Calculated properties

When NbMo2Al [Ama2] (on the lattice of WMo2Al) is calculated with SCAN, the theoretical band gap is 0.00 eV.
We ran DFT-HSE06 on FePt4 [I4/m] and found that its theoretical band gap is 0.00 eV.
When the (100) TiIr2 surface [#65] (5.8 Å film) is calculated with DFT-PBEsol, the theoretical band gap is 0.00 eV.
When unstrained NbN (Fm-3m) is measured, the band gap is 0 eV (a metal, no gap). We ran HISS on delta′-niobium nitride [#194] (+1.5% uniaxial strain along [1-100]) and found that its theoretical band gap is 0.00 eV.
We ran HSEsol on AgAu4I4Br [#24] and found that its theoretical band gap is 2.53 eV.
Experimentally, Al0.75Ga0.25N (alloy, wurtzite, P63mc) has a band gap of 5.25 eV (film, 300 K, deep-UV photoluminescence). When GaAl3N4 [#215] (+1.5% biaxial strain in the (001) plane, other dimensions held) is calculated with evGW0@r2SCAN, the theoretical band gap is 4.94 eV.
When wolframite indium tantalate [#13] is calculated with HSE12s, the theoretical band gap is 5.74 eV.
When MgSnGe2O4 [I4mm] is calculated with DFT-HSE06, the theoretical band gap is 2.16 eV.
When Cs2NaAgF6 [#225] is calculated with DFT-HSE06, the theoretical band gap is 2.82 eV.
We ran DSH on C6Cl4S6Ru2 [#12] (at 2 GPa) and found that its theoretical band gap is 3.83 eV.
When ScAsTe3 [#160] is calculated with HSE06+D3, the theoretical band gap is 0.84 eV.
We ran DFT-HSE06 on Cs2PbFeBr6 [#71] and found that its theoretical band gap is 3.26 eV.